Simulation summary

trigonal V2C (No. 164) by PBEsol+DMFT → Sommerfeld coefficient γ 3.117 mJ/(mol K²) [observed: VC0.5 (alloy, orthorhombic, Pbcn): Sommerfeld coefficient 2.27 mJ/(mol K²)]
tetragonal Pt5Ag (No. 123) by DFT-r2SCAN → energy above the convex hull 32 meV atom⁻¹, cohesive energy per atom 5.21 eV/atom, density of states at the Fermi energy 1.36 per eV per atom, Sommerfeld constant without mass enhancement 19.20 mJ/(mol K²), density 19.24 g/cm^3, formation energy per atom including spin-orbit coupling 0.010 eV/atom
orthorhombic Sc2WRu3 (No. 65) by DFT-r2SCAN → energy above the convex hull 15 meV atom⁻¹, cohesive energy per atom 6.29 eV/atom, density of states at the Fermi energy 0.26 per eV per atom, Sommerfeld constant without mass enhancement 3.66 mJ/(mol K²), density 10.13 g/cm^3, formation energy per atom including spin-orbit coupling -0.468 eV/atom
orthorhombic Al2Te2Se (No. 44) by r2SCAN+rVV10 → constant-volume heat capacity (Cv, 50 K) 45.5 J/(mol K), constant-volume heat capacity (Cv, 100 K) 75.5 J/(mol K), constant-volume heat capacity (Cv, 200 K) 104.0 J/(mol K), constant-volume heat capacity (Cv, 298 K) 114.0 J/(mol K), constant-volume heat capacity (Cv, 600 K) 122.0 J/(mol K), constant-volume heat capacity (Cv, 1000 K) 123.5 J/(mol K)
orthorhombic RuZn5 (No. 65) by DFT-r2SCAN → energy above the convex hull 66 meV atom⁻¹, cohesive energy per atom 2.37 eV/atom, density of states at the Fermi energy 0.34 per eV per atom, Sommerfeld constant without mass enhancement 4.74 mJ/(mol K²), density 8.67 g/cm^3
cubic Co7Ag (No. 225), same cell size and shape as Co7Cu by PBEsol+DMFT → Sommerfeld coefficient γ 166.40 mJ/(mol K²)
cubic MgSc3C (No. 221) by DFT-PBEsol → lowest ω_opt(Γ) (< 0 if imaginary) 178.5 cm^-1, average linear CTE at 300 K 7.912 10⁻⁶/K, macroscopic Grüneisen parameter at 300 K 1.061, molar heat capacity at constant pressure and 300 K 115.20 J/(mol K), entropy S at T = 298.15 K 130.45 J/(mol K)
tetragonal CuV2Si2 (No. 127) by PBEsol+DMFT → Sommerfeld coefficient γ 21.665 mJ/(mol K²)
hexagonal Hf2TiMnAl3 (No. 183), [11-20] axis strained uniaxially by -2% by PBEsol+DMFT → Sommerfeld coefficient γ 34.839 mJ/(mol K²)
a-Mo60Si40 (at.%) by DFT-r2SCAN (remark: a learned potential made the glass) → vibrational entropy S_vib at 300 K 3.22 k_B per atom, zero-point vibrational energy (ZPVE) 43.3 meV atom⁻¹
monoclinic Er5Si4 (No. 14) by DFT-r2SCAN → energy above the convex hull 18 meV atom⁻¹, density of states at the Fermi energy 0.44 per eV per atom, Sommerfeld constant without mass enhancement 9.36 mJ/(mol K²), density 7.80 g/cm^3, total magnetic moment μ_tot excluding 4f electrons 0.32 μB per formula unit [observed: Er5Si4 (Pnma): density 7.983 g/cm³ (X-ray)]
triclinic Ti4V (No. 2) by DFT-r2SCAN → energy above the convex hull 76 meV atom⁻¹, cohesive energy per atom 4.61 eV/atom, density of states at the Fermi energy 1.07 per eV per atom, Sommerfeld constant without mass enhancement 12.65 mJ/(mol K²), density 4.80 g/cm^3 [observed: V0.2Ti0.8 (alloy, bcc, Im-3m): Sommerfeld coefficient 6.9 mJ/(mol K²) (normal state)]
AgHgBr6 (P-1) by r2SCAN+rVV10 → energy above the convex hull 110 meV atom⁻¹, cohesive energy per atom 1.81 eV/atom, density of states at the Fermi energy 0.30 per eV per atom, Sommerfeld constant without mass enhancement 5.76 mJ/(mol K²), density 5.17 g/cm^3, formation energy per atom including spin-orbit coupling -0.209 eV/atom
CsCl-type RuAl, -4.5% [111] uniaxial strain, lateral dimensions fixed by PBEsol+DMFT → Sommerfeld coefficient γ 4.132 mJ/(mol K²)
CaPtBi (F-43m) by r2SCAN+rVV10 → energy above the convex hull 47 meV atom⁻¹, cohesive energy per atom 4.44 eV/atom, density of states at the Fermi energy 0.63 per eV per atom, Sommerfeld constant without mass enhancement 4.47 mJ/(mol K²), density 9.73 g/cm^3, formation energy per atom including spin-orbit coupling -0.752 eV/atom
trigonal ScMg3Co8 (No. 156) by DFT-r2SCAN → energy above the convex hull 11 meV atom⁻¹, cohesive energy per atom 3.98 eV/atom, density of states at the Fermi energy 0.73 per eV per atom, Sommerfeld constant without mass enhancement 20.6 mJ/(mol K²), density 6.11 g/cm^3
monoclinic Mg17PdZn11 (No. 8) by DFT-r2SCAN → energy above the convex hull 30 meV atom⁻¹, cohesive energy per atom 1.83 eV/atom, density of states at the Fermi energy 0.30 per eV per atom, Sommerfeld constant without mass enhancement 20.3 mJ/(mol K²), density 3.93 g/cm^3
C40 VSi2 (No. 180), [0001] axis strained uniaxially by -2% by PBEsol+DMFT → Sommerfeld coefficient γ 5.847 mJ/(mol K²) [observed: unstrained VSi2 (P6222): Sommerfeld coefficient 6.06 mJ/(mol K²) (low-temperature specific heat)]
tetragonal Zr2Ir (No. 140) by r2SCAN+DMFT at 600 K with a fixed double counting → magnetic-ion contribution to the states at the poorer edge of the DMFT gap (0 if there is no gap or a wide band sets it) 0.00 %, electronic heat capacity coefficient by DMFT 7.47 mJ/(mol K²) [observed: Sommerfeld coefficient 17.4 mJ/(mol K²) (by heat capacity, on a polycrystal)]
HfTi2Pt9 (P4/mmm) by DFT-r2SCAN → energy above the convex hull 9 meV atom⁻¹, cohesive energy per atom 6.56 eV/atom, density of states at the Fermi energy 0.15 per eV per atom, Sommerfeld constant without mass enhancement 4.3 mJ/(mol K²), density 18.22 g/cm^3, formation energy per atom including spin-orbit coupling -0.967 eV/atom
tetragonal Zr2MnRu (No. 123) by DFT-r2SCAN → energy above the convex hull 90 meV atom⁻¹, cohesive energy per atom 5.56 eV/atom, density of states at the Fermi energy 0.76 per eV per atom, Sommerfeld constant without mass enhancement 7.20 mJ/(mol K²), density 7.98 g/cm^3
tetragonal Ca2OTe (No. 129) by DFT-r2SCAN → constant-volume heat capacity (Cv, 50 K) 26.4 J/(mol K), constant-volume heat capacity (Cv, 100 K) 54.8 J/(mol K), constant-volume heat capacity (Cv, 200 K) 81.2 J/(mol K), constant-volume heat capacity (Cv, 298 K) 90.4 J/(mol K), constant-volume heat capacity (Cv, 600 K) 97.2 J/(mol K), constant-volume heat capacity (Cv, 1000 K) 98.8 J/(mol K)
tetragonal B2AsP (No. 115) by DFT-r2SCAN → average linear CTE at 300 K 3.512 10⁻⁶/K, macroscopic Grüneisen parameter at 300 K 0.794, molar heat capacity at constant pressure and 300 K 63.32 J/(mol K), entropy S at T = 298.15 K 49.44 J/(mol K)
triclinic Cu3Mo2O9 (No. 2) by DFT-r2SCAN → vib. entropy (50 K) 32 J/(mol K), vib. entropy (100 K) 95 J/(mol K), vib. entropy (200 K) 216 J/(mol K), vib. entropy (298 K) 312 J/(mol K), vib. entropy (600 K) 518 J/(mol K), vib. entropy (1000 K) 686 J/(mol K)
tetragonal LaNiRhGaSb (No. 129) by DFT-r2SCAN → energy above the convex hull 101 meV atom⁻¹, cohesive energy per atom 4.69 eV/atom, density of states at the Fermi energy 0.60 per eV per atom, Sommerfeld constant without mass enhancement 7.05 mJ/(mol K²), density 8.48 g/cm^3, formation energy per atom including spin-orbit coupling -0.807 eV/atom
half-Heusler ScPtSb by DFT-r2SCAN → constant-volume heat capacity (Cv, 50 K) 22.8 J/(mol K), constant-volume heat capacity (Cv, 100 K) 48.9 J/(mol K), constant-volume heat capacity (Cv, 200 K) 66.3 J/(mol K), constant-volume heat capacity (Cv, 298 K) 70.8 J/(mol K), constant-volume heat capacity (Cv, 600 K) 73.8 J/(mol K), constant-volume heat capacity (Cv, 1000 K) 74.4 J/(mol K)
CaPt2Ga2 (P4/nmm) by DFT-r2SCAN → energy above the convex hull 0.0 meV atom⁻¹, cohesive energy per atom 4.78 eV/atom, density of states at the Fermi energy 0.43 per eV per atom, Sommerfeld constant without mass enhancement 5.05 mJ/(mol K²), density 10.2 g/cm^3, formation energy per atom including spin-orbit coupling -0.933 eV/atom
NiPt(CN)6 (Fm-3m) by DFT-r2SCAN → constant-volume heat capacity (Cv, 50 K) 41 J/(mol K), constant-volume heat capacity (Cv, 100 K) 101 J/(mol K), constant-volume heat capacity (Cv, 200 K) 195 J/(mol K), constant-volume heat capacity (Cv, 298 K) 241 J/(mol K), constant-volume heat capacity (Cv, 600 K) 288 J/(mol K), constant-volume heat capacity (Cv, 1000 K) 315 J/(mol K)
Cu3Al alloyed with Ni at 9 of 18 Cu positions and Bi at 3 of 6 Al positions by DFT-r2SCAN (remark: it fails the test of stability) → excess volume relative to the pure elements -11.4 %, formation energy relative to the pure elements -0.0490 eV/atom, formation energy relative to competing phases 0.17 eV/atom
Co10GeB3 (Fm-3m) by DFT-r2SCAN → energy above the convex hull 61 meV atom⁻¹, cohesive energy per atom 5.06 eV/atom, density of states at the Fermi energy 1.08 per eV per atom, Sommerfeld constant without mass enhancement 35.6 mJ/(mol K²), density 8.36 g/cm^3
rhombohedral BaNi2Ga (No. 166) by DFT-r2SCAN → energy above the convex hull 0.0 meV atom⁻¹, cohesive energy per atom 3.86 eV/atom, density of states at the Fermi energy 0.47 per eV per atom, Sommerfeld constant without mass enhancement 4.44 mJ/(mol K²), density 6.48 g/cm^3
Hf4NiGe4 (C2/m) by DFT-r2SCAN → energy above the convex hull 43 meV atom⁻¹, cohesive energy per atom 5.75 eV/atom, density of states at the Fermi energy 0.48 per eV per atom, Sommerfeld constant without mass enhancement 10.26 mJ/(mol K²), density 11.44 g/cm^3, formation energy per atom including spin-orbit coupling -0.686 eV/atom